Calculated properties

formula, symmetry, system, method, remark, result, experiment
tetragonal GaAl2As3, I-4m2, -, DFT-PBEsol, without LO-TO splitting, highest Γ-point phonon frequency 383 1/cm, -
rhombohedral ScTiN2, R-3m, -, DFT-PBE, -, magnetization M 0.00 μ_B/atom, -
BaMn2O3, Immm, -, DFT-r2SCAN, -, calculated min. direct gap 1.68 eV, -
beta-hafnium nitride bromide, R-3m, "two-dimensional structure, 3L", DFT (LDA), -, energy of cleavage 0.15 J/m^2, -
CrSi2-type niobium digermanide, -, -, "a learned potential, quasi-harmonic to first order, on a structure that the potential relaxed and DFT didn't", -, "α_c (300 K, MLIP) 9.5 10⁻⁶/K", -
CsBaFe4As4, P4/mmm, "double counting: fixed, kelvin: 600", PBEsol+DMFT at 600 K with a fixed double counting, -, magnetic-ion contribution to the states at the poorer edge of the DMFT gap (0 if there is no gap or a wide band sets it) 0.0 %, -
rhombohedral K3Ag3Bi2, R-3m, -, r2SCAN+rVV10, -, magnetization M 0.00 μ_B/atom, -
tetragonal ZrReTe, P4/nmm, -, r2SCAN+rVV10, -, average volume per atom 21.8 Å^3/atom, -
monoclinic BaSrPb, P2_1/m, -, r2SCAN+rVV10, -, theoretical density 5.80 g cm⁻³; energy of cohesion 3.15 eV/atom, -
Ti2O3(C2O4), P-1, -, r2SCAN+rVV10, -, low-frequency dielectric constant 22.9, -
TbNi2P2, I4/mmm, -, DFT-r2SCAN, -, theoretical density 8.05 g cm⁻³; energy relative to competing phases -13 meV atom⁻¹; electronic density of states at the Fermi level N(E_F) 0.31 per eV per atom, -
tetragonal LaNi2, I4/mmm, -, DFT-r2SCAN, -, average volume per atom 18.5 Å^3/atom, LaNi2 (Fd-3m): volume 15.86 Å³/atom (diffraction)
OsO2Cl, P4/mmm, -, DFT-PBEsol, -, theoretical density 6.33 g cm⁻³; electronic density of states at the Fermi level N(E_F) 0.40 per eV per atom, -
Mn2SnVO6, P1, -, r2SCAN+U, -, theoretical density 5.49 g cm⁻³, -
NaZnN, F-43m, -, DFT-PBEsol, without LO-TO splitting, highest Γ-point phonon frequency 405 1/cm, -
tetragonal NaZn2InSn, P4/nmm, -, DFT-r2SCAN, -, formation energy from the elements -0.07 eV/atom, -